Formula; Space group; Method; Volume [Å³ per atom]; experiment
cubic MgTe (magnesium telluride); F-43m; PET-OMAD-S (machine-learned potential); 33.4; MgTe (P63mc): volume 33.00 Å³/atom (diffraction)